Within r2SCAN+U ΔSCF, scaled to measurement, LiBaMgGaSiN4 (I-4) (site: Ba1) is found to have an estimated E_abs (Ce³⁺, lowest 4f→5d) of 1.86 eV.
Within PBEsol ΔSCF, scaled to measurement, orthorhombic HfCa₂O₄ (Pbam) is found to have an estimated E_abs (Ce³⁺, lowest 4f→5d) of 2.81 eV.